Calculated properties

At the BEEF-vdW level, ordered Sn0.5Ge2.5N4 [F-43m] (+0.8% biaxial strain in the (001) plane) shows an elastic strain energy of 1.154 meV atom⁻¹ and a mean biaxial stress (tension positive) of 2.281 GPa.
According to r2SCAN+rVV10, a neutral tellurium vacancy defect in ordered Mg0.5Hg0.5Te [R3m] (site 3a at 0 0 0.87, Te-rich) has an energy of formation of 1.82 eV.
According to r²SCAN, the (100) facet of Zr4N3 [C2/m] (terminated by 2 Zr over 2 N) has a WF of 4.55 eV.
At the G0W0 from r2SCAN level, defect chalcopyrite mercury indium selenide (on the r2SCAN+rVV10 structure) shows a computed Eg (direct) of 1.70 eV. In the lab, it shows a band gap of 1.45 eV.
At the r2SCAN with spin–orbit coupling level, hole transport in BiSiSe3 [R-3] (remark: The undoped crystal's own electrons and holes change the coefficient by 10 μV/K or more up to 10¹⁸ per cm³ at 600 K and up to 10¹⁹ at 900 K, and the second set's often at heavier doping and lower temperature too. Those values hang on the gap, and on giving electrons and holes the same relaxation time. r2SCAN usually makes a gap too narrow. HSE06 gives these bands a gap of 0.72 eV) shows a peak thermoelectric power factor per relaxation time at 300 K for a thermopower magnitude of 100 μV/K or more of 3.3 ×10¹⁰ W/(m K² s) and a peak thermoelectric power factor per relaxation time at 600 K for a thermopower magnitude of 100 μV/K or more of 12 ×10¹⁰ W/(m K² s).
At the r²SCAN level, V2CrRu [P4/mmm] shows an electric field gradient Vzz at V of -0.12 ×10²¹ V/m², a ηQ(V) of 0.00, a magnitude of the V quadrupole coupling constant of 0.147 MHz, a highest NQR transition frequency for V of 0.032 MHz, an electric field gradient Vzz at Cr of 1.44 ×10²¹ V/m² and a ηQ(Cr) of 0.00.
According to r2SCAN+U, MnAs2O6 [P-31m] has a Mn phonon band center of 169 1/cm, an As phonon band center of 322 1/cm and an O phonon band center of 516 1/cm.
At the rev-vdW-DF2 level, NbWSn2Te8 [Pmm2] shows a computed electronic band gap of 0.00 eV.
At the r²SCAN level, epsilon-diiron nitride shows a mean net atomic charge of Fe from Bader analysis of 0.75 e and a mean net atomic charge of N from Bader analysis of -1.50 e.
At the r²SCAN level, LiNbO3-type lithium tantalate (remark: signs depend on the cell's orientation) shows a linear electrooptic coefficient r33 (ionic term) of 22.6 pm/V, a linear electrooptic coefficient r51 (ionic term) of 10.3 pm/V, a linear electrooptic coefficient r13 (ionic term) of 6.93 pm/V and a linear electrooptic coefficient r22 (ionic term) of 2.32 pm/V.
At the HSE06 on a learned potential's paths level, oxygen vacancy (Vac(O)) diffusion in orthorhombic perovskite calcium zirconate (ion charge: -2, path: the easiest) shows an Em of 0.52 eV.
According to r2SCAN+rVV10, the W(110)/single-layer GaSe junction (remark: the sheet didn't stay whole) has an ideal work of separation (unrelaxed) of 2.19 J/m^2, an interlayer spacing at the contact of 2.39 Å, a work function Φ of the contact of 5.00 eV and a vacuum level with the sheet relative to that without it of -0.316 eV.
According to r2SCAN with HSE06 band edges, YAs/ZnTe(110) (remark: this method failed a lab check: a barrier's change between two contacts on one III–V crystal; this method failed a lab check: a barrier's change between two nitrides or other such compounds on Si or Ge) has a φBn of 0.692 eV and a φBp of 1.27 eV.
At the r2SCAN+SOC level, Sr2Y [R-3m] (on the lattice of Sr2Ca) shows an electronic density of states near the Fermi level (within about 0.2 eV) of 2.308 states/eV per atom and a mean Fermi velocity ⟨vF⟩ of 1.727 10⁵ m/s.
At the r2SCAN with spin–orbit coupling level, In2Te3 [Cc] (remark: The undoped crystal's own electrons and holes change the coefficient by 10 μV/K or more up to 10¹⁸ per cm³ at 900 K, and the second set's often at heavier doping and lower temperature too. Those values hang on the gap, and on giving electrons and holes the same relaxation time. r2SCAN usually makes a gap too narrow. HSE06 gives these bands a gap of 1.03 eV) shows a ratio of electrical conductivity to relaxation time at 600 K without doping of 0.0018 ×10¹⁸ per Ω m s and a ratio of electrical conductivity to relaxation time at 900 K without doping of 0.039 ×10¹⁸ per Ω m s.
According to r2SCAN+rVV10, the Bi(0001)/single-layer GaSe junction has an ideal work of separation (unrelaxed) of 0.228 J/m^2, an interlayer spacing at the contact of 3.462 Å, a work function Φ of the contact of 4.078 eV and a vacuum level with the sheet relative to that without it of -0.074 eV.